DFT results

Task: estimate the revPBE+D3 result for Fe3Si [Fm-3m, No. 225].
Answer: spin moment at the Fe site 2.49 μ_B
As measured, it has an ordered moment of 1.2 μB (for Fe).

Q: What does DFT (LDA) give for magnetoplumbite-type Fe12O19Sr?
A: The spin moment at the Fe site is 2.87 μ_B and the spin moment at the O site is 0.08 μ_B.

Task: estimate the PBE+D3 result for α-Fe2O3.
Answer: spin moment at the Fe site 3.28 μ_B
As measured, it has an ordered moment of 5 μB (α, corundum, for Fe).

Task: estimate the r2SCANh result for NaFeO2 [Pna21].
Answer: spin moment at the Fe site 3.67 μ_B
In experiments on it, the ordered moment is 4.2 μB (β, for Fe, 290 K).

Task: estimate the MS2 result for θ-Al13Fe4 [C2/m, No. 12].
Answer: spin moment at the Fe site 0.91 μ_B